{"formula": "ZnSnAsP", "sg": "I212121, No. 24", "observed": "ZnSnAsP (alloy, I-42d): thermal conductivity 2.3 W/(m K) (300 K, flash thermal diffusivity)", "xc": "r2SCAN+rVV10", "lattice thermal conductivity along a at 300 K by the Boltzmann equation in r2SCAN [W/(m K)]": 24.48, "lattice thermal conductivity along b at 300 K by the Boltzmann equation in r2SCAN [W/(m K)]": 25.81, "lattice thermal conductivity along c at 300 K by the Boltzmann equation in r2SCAN [W/(m K)]": 23.29, "free path beyond which half of the heat is carried at 300 K by the Boltzmann equation in r2SCAN [nm]": 713.8, "mean lattice thermal conductivity with one isotope of each element at 300 K by the Boltzmann equation in r2SCAN [W/(m K)]": 25.38, "share of the heat-carrying phonons' scattering that is by four-phonon collisions at 300 K by the Boltzmann equation in r2SCAN [%]": 11.7}
{"formula": "Al2Si2O7", "sg": "Pmn21, No. 31", "xc": "DFT (r2SCAN)", "lattice thermal conductivity along a at 300 K by the Boltzmann equation in r2SCAN [W/(m K)]": 3.08, "lattice thermal conductivity along b at 300 K by the Boltzmann equation in r2SCAN [W/(m K)]": 6.13, "lattice thermal conductivity along c at 300 K by the Boltzmann equation in r2SCAN [W/(m K)]": 6.26, "free path beyond which half of the heat is carried at 300 K by the Boltzmann equation in r2SCAN [nm]": 23.3, "mean lattice thermal conductivity with one isotope of each element at 300 K by the Boltzmann equation in r2SCAN [W/(m K)]": 5.18, "share of the heat-carrying phonons' scattering that is by four-phonon collisions at 300 K by the Boltzmann equation in r2SCAN [%]": 26.7}
{"formula": "K2TeSe3", "sg": "P21/c, No. 14", "xc": "r2SCAN+rVV10", "lattice thermal conductivity along a at 300 K by the Boltzmann equation in r2SCAN [W/(m K)]": 0.37, "lattice thermal conductivity along b at 300 K by the Boltzmann equation in r2SCAN [W/(m K)]": 0.82, "lattice thermal conductivity along c at 300 K by the Boltzmann equation in r2SCAN [W/(m K)]": 0.56, "free path beyond which half of the heat is carried at 300 K by the Boltzmann equation in r2SCAN [nm]": 4.3, "mean lattice thermal conductivity with one isotope of each element at 300 K by the Boltzmann equation in r2SCAN [W/(m K)]": 0.58, "share of the heat-carrying phonons' scattering that is by four-phonon collisions at 300 K by the Boltzmann equation in r2SCAN [%]": 17.3}
{"formula": "LaAgO2", "sg": "R-3m", "xc": "DFT (r2SCAN)", "lattice thermal conductivity along a at 300 K by the Boltzmann equation in r2SCAN [W/(m K)]": 7.70, "lattice thermal conductivity along b at 300 K by the Boltzmann equation in r2SCAN [W/(m K)]": 7.70, "lattice thermal conductivity along c at 300 K by the Boltzmann equation in r2SCAN [W/(m K)]": 9.24, "free path beyond which half of the heat is carried at 300 K by the Boltzmann equation in r2SCAN [nm]": 33.2, "mean lattice thermal conductivity with one isotope of each element at 300 K by the Boltzmann equation in r2SCAN [W/(m K)]": 8.25, "share of the heat-carrying phonons' scattering that is by four-phonon collisions at 300 K by the Boltzmann equation in r2SCAN [%]": 14.8}
{"formula": "SrGeTeO6", "sg": "P312", "xc": "DFT (r2SCAN)", "lattice thermal conductivity along a at 300 K by the Boltzmann equation in r2SCAN [W/(m K)]": 12.31, "lattice thermal conductivity along b at 300 K by the Boltzmann equation in r2SCAN [W/(m K)]": 12.31, "lattice thermal conductivity along c at 300 K by the Boltzmann equation in r2SCAN [W/(m K)]": 5.71, "free path beyond which half of the heat is carried at 300 K by the Boltzmann equation in r2SCAN [nm]": 34.7, "mean lattice thermal conductivity with one isotope of each element at 300 K by the Boltzmann equation in r2SCAN [W/(m K)]": 10.29, "share of the heat-carrying phonons' scattering that is by four-phonon collisions at 300 K by the Boltzmann equation in r2SCAN [%]": 5.0}
{"formula": "La3AsS6", "sg": "Cmc21, No. 36", "xc": "r2SCAN+rVV10", "lattice thermal conductivity along a at 300 K by the Boltzmann equation in r2SCAN [W/(m K)]": 1.27, "lattice thermal conductivity along b at 300 K by the Boltzmann equation in r2SCAN [W/(m K)]": 1.35, "lattice thermal conductivity along c at 300 K by the Boltzmann equation in r2SCAN [W/(m K)]": 1.33, "free path beyond which half of the heat is carried at 300 K by the Boltzmann equation in r2SCAN [nm]": 28.5, "mean lattice thermal conductivity with one isotope of each element at 300 K by the Boltzmann equation in r2SCAN [W/(m K)]": 1.32, "share of the heat-carrying phonons' scattering that is by four-phonon collisions at 300 K by the Boltzmann equation in r2SCAN [%]": 12.3}
{"formula": "GaSbS4", "sg": "P2/m", "xc": "r2SCAN+rVV10", "lattice thermal conductivity along a at 300 K by the Boltzmann equation in r2SCAN [W/(m K)]": 7.09, "lattice thermal conductivity along b at 300 K by the Boltzmann equation in r2SCAN [W/(m K)]": 8.41, "lattice thermal conductivity along c at 300 K by the Boltzmann equation in r2SCAN [W/(m K)]": 1.92, "free path beyond which half of the heat is carried at 300 K by the Boltzmann equation in r2SCAN [nm]": 39.0, "mean lattice thermal conductivity with one isotope of each element at 300 K by the Boltzmann equation in r2SCAN [W/(m K)]": 5.83, "share of the heat-carrying phonons' scattering that is by four-phonon collisions at 300 K by the Boltzmann equation in r2SCAN [%]": 5.3}
{"formula": "InGeTe3", "sg": "P-31m, No. 162", "observed": "InGeTe3 (R-3): thermal conductivity 0.78 W/(m K) (polycrystal, 295 K, laser flash with Dulong-Petit heat capacity), thermal conductivity 0.75 W/(m K) (polycrystal, 95% dense, 295 K, laser flash)", "xc": "r2SCAN+rVV10", "lattice thermal conductivity along a at 300 K by the Boltzmann equation in r2SCAN [W/(m K)]": 2.24, "lattice thermal conductivity along b at 300 K by the Boltzmann equation in r2SCAN [W/(m K)]": 2.24, "lattice thermal conductivity along c at 300 K by the Boltzmann equation in r2SCAN [W/(m K)]": 0.76, "free path beyond which half of the heat is carried at 300 K by the Boltzmann equation in r2SCAN [nm]": 35.5, "mean lattice thermal conductivity with one isotope of each element at 300 K by the Boltzmann equation in r2SCAN [W/(m K)]": 1.76, "share of the heat-carrying phonons' scattering that is by four-phonon collisions at 300 K by the Boltzmann equation in r2SCAN [%]": 7.5}
{"formula": "double perovskite barium indium tantalate", "xc": "DFT (r2SCAN)", "lattice thermal conductivity along a at 300 K by the Boltzmann equation in r2SCAN [W/(m K)]": 6.63, "lattice thermal conductivity along b at 300 K by the Boltzmann equation in r2SCAN [W/(m K)]": 6.63, "lattice thermal conductivity along c at 300 K by the Boltzmann equation in r2SCAN [W/(m K)]": 6.63, "free path beyond which half of the heat is carried at 300 K by the Boltzmann equation in r2SCAN [nm]": 14.7, "mean lattice thermal conductivity with one isotope of each element at 300 K by the Boltzmann equation in r2SCAN [W/(m K)]": 6.66, "share of the heat-carrying phonons' scattering that is by four-phonon collisions at 300 K by the Boltzmann equation in r2SCAN [%]": 14.4}
{"formula": "Mg4Te3Se", "sg": "P-4m2, No. 115", "xc": "DFT (r2SCAN)", "lattice thermal conductivity along a at 300 K by the Boltzmann equation in r2SCAN [W/(m K)]": 12.47, "lattice thermal conductivity along b at 300 K by the Boltzmann equation in r2SCAN [W/(m K)]": 12.47, "lattice thermal conductivity along c at 300 K by the Boltzmann equation in r2SCAN [W/(m K)]": 10.08, "free path beyond which half of the heat is carried at 300 K by the Boltzmann equation in r2SCAN [nm]": 101.7, "mean lattice thermal conductivity with one isotope of each element at 300 K by the Boltzmann equation in r2SCAN [W/(m K)]": 12.33, "share of the heat-carrying phonons' scattering that is by four-phonon collisions at 300 K by the Boltzmann equation in r2SCAN [%]": 16.1}
{"formula": "Mg2TaN3", "sg": "Cmc21, No. 36", "xc": "DFT (r2SCAN)", "lattice thermal conductivity along a at 300 K by the Boltzmann equation in r2SCAN [W/(m K)]": 31.40, "lattice thermal conductivity along b at 300 K by the Boltzmann equation in r2SCAN [W/(m K)]": 32.27, "lattice thermal conductivity along c at 300 K by the Boltzmann equation in r2SCAN [W/(m K)]": 37.53, "free path beyond which half of the heat is carried at 300 K by the Boltzmann equation in r2SCAN [nm]": 184.2, "mean lattice thermal conductivity with one isotope of each element at 300 K by the Boltzmann equation in r2SCAN [W/(m K)]": 34.46, "share of the heat-carrying phonons' scattering that is by four-phonon collisions at 300 K by the Boltzmann equation in r2SCAN [%]": 2.2}
{"formula": "MgGa2SiN4", "sg": "I-42m, No. 121", "xc": "DFT (r2SCAN)", "lattice thermal conductivity along a at 300 K by the Boltzmann equation in r2SCAN [W/(m K)]": 89.00, "lattice thermal conductivity along b at 300 K by the Boltzmann equation in r2SCAN [W/(m K)]": 89.00, "lattice thermal conductivity along c at 300 K by the Boltzmann equation in r2SCAN [W/(m K)]": 80.92, "free path beyond which half of the heat is carried at 300 K by the Boltzmann equation in r2SCAN [nm]": 296.7, "mean lattice thermal conductivity with one isotope of each element at 300 K by the Boltzmann equation in r2SCAN [W/(m K)]": 92.22, "share of the heat-carrying phonons' scattering that is by four-phonon collisions at 300 K by the Boltzmann equation in r2SCAN [%]": 2.0}
{"formula": "La2(CN2)NCl", "sg": "Cmmm, No. 65", "xc": "DFT (r2SCAN)", "lattice thermal conductivity along a at 300 K by the Boltzmann equation in r2SCAN [W/(m K)]": 2.43, "lattice thermal conductivity along b at 300 K by the Boltzmann equation in r2SCAN [W/(m K)]": 2.63, "lattice thermal conductivity along c at 300 K by the Boltzmann equation in r2SCAN [W/(m K)]": 5.97, "free path beyond which half of the heat is carried at 300 K by the Boltzmann equation in r2SCAN [nm]": 15.0, "mean lattice thermal conductivity with one isotope of each element at 300 K by the Boltzmann equation in r2SCAN [W/(m K)]": 3.70, "share of the heat-carrying phonons' scattering that is by four-phonon collisions at 300 K by the Boltzmann equation in r2SCAN [%]": 15.5}
{"formula": "cadmium tellurate (CdTeO4)", "sg": "Pbcn, No. 60", "xc": "DFT (r2SCAN)", "lattice thermal conductivity along a at 300 K by the Boltzmann equation in r2SCAN [W/(m K)]": 4.19, "lattice thermal conductivity along b at 300 K by the Boltzmann equation in r2SCAN [W/(m K)]": 3.74, "lattice thermal conductivity along c at 300 K by the Boltzmann equation in r2SCAN [W/(m K)]": 6.39, "free path beyond which half of the heat is carried at 300 K by the Boltzmann equation in r2SCAN [nm]": 40.4, "mean lattice thermal conductivity with one isotope of each element at 300 K by the Boltzmann equation in r2SCAN [W/(m K)]": 4.84, "share of the heat-carrying phonons' scattering that is by four-phonon collisions at 300 K by the Boltzmann equation in r2SCAN [%]": 6.0}
{"formula": "Ti6Ga2O", "sg": "Fm-3m", "xc": "DFT (r2SCAN)", "lattice thermal conductivity along a at 300 K by the Boltzmann equation in r2SCAN [W/(m K)]": 12.89, "lattice thermal conductivity along b at 300 K by the Boltzmann equation in r2SCAN [W/(m K)]": 12.89, "lattice thermal conductivity along c at 300 K by the Boltzmann equation in r2SCAN [W/(m K)]": 12.89, "free path beyond which half of the heat is carried at 300 K by the Boltzmann equation in r2SCAN [nm]": 24.4, "mean lattice thermal conductivity with one isotope of each element at 300 K by the Boltzmann equation in r2SCAN [W/(m K)]": 13.35, "share of the heat-carrying phonons' scattering that is by four-phonon collisions at 300 K by the Boltzmann equation in r2SCAN [%]": 4.7}
{"formula": "ZnBe3Te4", "sg": "P-43m, No. 215", "xc": "r2SCAN+rVV10", "lattice thermal conductivity along a at 300 K by the Boltzmann equation in r2SCAN [W/(m K)]": 26.14, "lattice thermal conductivity along b at 300 K by the Boltzmann equation in r2SCAN [W/(m K)]": 26.14, "lattice thermal conductivity along c at 300 K by the Boltzmann equation in r2SCAN [W/(m K)]": 26.14, "free path beyond which half of the heat is carried at 300 K by the Boltzmann equation in r2SCAN [nm]": 152.3, "mean lattice thermal conductivity with one isotope of each element at 300 K by the Boltzmann equation in r2SCAN [W/(m K)]": 29.73, "share of the heat-carrying phonons' scattering that is by four-phonon collisions at 300 K by the Boltzmann equation in r2SCAN [%]": 8.0}
{"formula": "zinc-blende GeSi", "xc": "DFT (r2SCAN)", "lattice thermal conductivity along a at 300 K by the Boltzmann equation in r2SCAN [W/(m K)]": 135.15, "lattice thermal conductivity along b at 300 K by the Boltzmann equation in r2SCAN [W/(m K)]": 135.15, "lattice thermal conductivity along c at 300 K by the Boltzmann equation in r2SCAN [W/(m K)]": 135.15, "free path beyond which half of the heat is carried at 300 K by the Boltzmann equation in r2SCAN [nm]": 877.1, "mean lattice thermal conductivity with one isotope of each element at 300 K by the Boltzmann equation in r2SCAN [W/(m K)]": 204.57, "share of the heat-carrying phonons' scattering that is by four-phonon collisions at 300 K by the Boltzmann equation in r2SCAN [%]": 11.7}
{"formula": "LiAlSnSe4", "sg": "I-4, No. 82", "xc": "r2SCAN+rVV10", "lattice thermal conductivity along a at 300 K by the Boltzmann equation in r2SCAN [W/(m K)]": 3.95, "lattice thermal conductivity along b at 300 K by the Boltzmann equation in r2SCAN [W/(m K)]": 3.95, "lattice thermal conductivity along c at 300 K by the Boltzmann equation in r2SCAN [W/(m K)]": 6.27, "free path beyond which half of the heat is carried at 300 K by the Boltzmann equation in r2SCAN [nm]": 61.2, "mean lattice thermal conductivity with one isotope of each element at 300 K by the Boltzmann equation in r2SCAN [W/(m K)]": 4.86, "share of the heat-carrying phonons' scattering that is by four-phonon collisions at 300 K by the Boltzmann equation in r2SCAN [%]": 9.1}
{"formula": "ordered chalcopyrite zinc tin phosphide", "observed": "thermal conductivity 4.2 W/(m K) (polycrystal, 300 K, flash thermal diffusivity)", "xc": "r2SCAN+rVV10", "lattice thermal conductivity along a at 300 K by the Boltzmann equation in r2SCAN [W/(m K)]": 39.99, "lattice thermal conductivity along b at 300 K by the Boltzmann equation in r2SCAN [W/(m K)]": 39.99, "lattice thermal conductivity along c at 300 K by the Boltzmann equation in r2SCAN [W/(m K)]": 41.13, "free path beyond which half of the heat is carried at 300 K by the Boltzmann equation in r2SCAN [nm]": 440.4, "mean lattice thermal conductivity with one isotope of each element at 300 K by the Boltzmann equation in r2SCAN [W/(m K)]": 46.51, "share of the heat-carrying phonons' scattering that is by four-phonon collisions at 300 K by the Boltzmann equation in r2SCAN [%]": 15.9}
{"formula": "Ag2AlBSe4", "sg": "I-4", "xc": "r2SCAN+rVV10", "lattice thermal conductivity along a at 300 K by the Boltzmann equation in r2SCAN [W/(m K)]": 0.79, "lattice thermal conductivity along b at 300 K by the Boltzmann equation in r2SCAN [W/(m K)]": 0.79, "lattice thermal conductivity along c at 300 K by the Boltzmann equation in r2SCAN [W/(m K)]": 0.57, "free path beyond which half of the heat is carried at 300 K by the Boltzmann equation in r2SCAN [nm]": 3.5, "mean lattice thermal conductivity with one isotope of each element at 300 K by the Boltzmann equation in r2SCAN [W/(m K)]": 0.72, "share of the heat-carrying phonons' scattering that is by four-phonon collisions at 300 K by the Boltzmann equation in r2SCAN [%]": 22.0}
{"formula": "Y2ScN3", "sg": "P-3m1, No. 164", "xc": "DFT (r2SCAN)", "lattice thermal conductivity along a at 300 K by the Boltzmann equation in r2SCAN [W/(m K)]": 12.09, "lattice thermal conductivity along b at 300 K by the Boltzmann equation in r2SCAN [W/(m K)]": 12.09, "lattice thermal conductivity along c at 300 K by the Boltzmann equation in r2SCAN [W/(m K)]": 11.26, "free path beyond which half of the heat is carried at 300 K by the Boltzmann equation in r2SCAN [nm]": 19.8, "mean lattice thermal conductivity with one isotope of each element at 300 K by the Boltzmann equation in r2SCAN [W/(m K)]": 11.82, "share of the heat-carrying phonons' scattering that is by four-phonon collisions at 300 K by the Boltzmann equation in r2SCAN [%]": 8.9}